First-principles data

When Zr5Sn2Te3S9 (Pm) (no spin) is calculated with r²SCAN+rVV10, the mass density is 4.47 g/cm3 and the energy of cohesion is 5.15 eV per atom.

When Y2Fe8Co9 (P6/mmm, #191) is calculated with r²SCAN, the maximum local moment m_max is 3.09 μB, the μ_0M is 1.69 T, the modulus of the electron spin polarization P(E_F) is 38 % and the energy advantage of parallel spin alignment over the best alternative arrangement is 119 meV per magnetic atom.

We ran r²SCAN on TlAg2(CN)3 (Cm, #8) and found that its formation energy per atom is 0.4 eV per atom.

When AuCu3-type YSn3 (Pm-3m, #221) is calculated with SevenNet-l3i5 (machine-learned potential), the lowest Γ-point phonon frequency excluding acoustic modes (imaginary reported as negative) is 39.84 cm^-1.

When Li2LaO2(OH) (P21/m, #11) is calculated with HSE (remark: without LO-TO splitting), the ω_max(Γ) is 3856 cm^-1.

As measured, YAs (Fm-3m) has a volume of 24.21 Å³/atom (diffraction). When rocksalt YAs (Fm-3m, #225) is calculated with r²SCAN, the average volume per atom is 25 A^3/atom.

When ScOsO4 (P2/c, #13) is calculated with r²SCAN, the net magnetic moment μ is 0.0 μB per atom.

When CaAs9 (R-3m) is calculated with r²SCAN, the solar absorptivity of a planar surface is 18 %, the −ε_1/ε_2 at 633 nm is 0.94, the R(633 nm) is 82 %, the T_vis (daylight, 10 nm thick film) is 6 %, the reflectance contrast between polarisations at 633 nm is 5 points and the ⟨ε_2^inter⟩ (λ = 800–2500 nm) is 119.1.

When Mn8Co3Ni3Cu2 (Pm-3m, #221) is calculated with r²SCAN, the mass density is 7.67 g/cm3, the energy of cohesion is 4.05 eV per atom and the Fermi-level density of states is 0.39 per eV per atom.

We ran r²SCAN+rVV10 on TiMn2Pd3Sb3 (Imm2, #44) and found that its average volume per atom is 20 A^3/atom.

As measured, Ba2GaGeN (P21/m) has a volume of 26.90 Å³/atom (diffraction). When Ba2GaGeN (P21/m, #11) is calculated with HSE, the average volume per atom is 27 A^3/atom.

When ordered ZrNI0.5Cl0.5 (C2/m, #12) is calculated with r²SCAN+rVV10, the electron density-of-states effective mass is 1.93 mₑ, the effective electron mass m_n* in the direction of lowest mass is 0.54 mₑ, the maximum directional electron effective mass is 13.54 mₑ, the interband spacing to the next-higher band at the electron band edge is 1.20 eV, the valence-band DOS effective mass is 2.78 mₑ and the hole effective mass in the lightest direction is 0.42 mₑ.